Task: estimate the r²SCAN result for Na3LiW2O8 [P1, triclinic].
Answer: volume 12 Å^3/atom

Task: estimate the HSE result for Li3TaS4 [P2/c, monoclinic].
Answer: formation energy from the elements -1.3 eV per atom

Task: estimate the r²SCAN result for ScMgAu3 [I4mm, tetragonal].
Answer: electron-phonon resistivity at 300 K 15 μΩ cm

Q: What does HSE give for YCd2InS4 [P-3m1, trigonal]?
A: The calculated direct band gap is 1.95 eV, the D_calc is 4.47 g cm⁻³ and the energy above the convex hull of competing phases is 65 meV per atom.

Q: What does r²SCAN give for Mn4Co3GaC [I4mm, tetragonal]?
A: The calculated band-gap energy is 0.0 eV.

Measurements on Au (Fm-3m) at ambient pressure find a volume of 16.88 Å³/atom (293 K, diffraction).
Task: estimate the GGA-PBE result for gold (Au) (at p = 8 GPa).
Answer: volume 17 Å^3/atom

Q: What does r²SCAN give for Li5AlB4 [R-3m]?
A: The volume is 13 Å^3/atom.

Q: What does r²SCAN give for NiRuAl2 [P4/mmm, tetragonal]?
A: The bulk resistivity × MFP, directional mean is 12.71 10⁻¹⁶ Ω m², the ρ0λ within the basal plane is 11.09 10⁻¹⁶ Ω m², the product of resistivity and electron mean free path along the c direction is 17.97 10⁻¹⁶ Ω m², the Poisson's ratio from the Hill-averaged bulk and shear moduli is 0.254, the longitudinal sound speed in the polycrystalline material is 7.003 km s⁻¹ and the transverse wave speed cT in a polycrystalline solid is 4.024 km s⁻¹.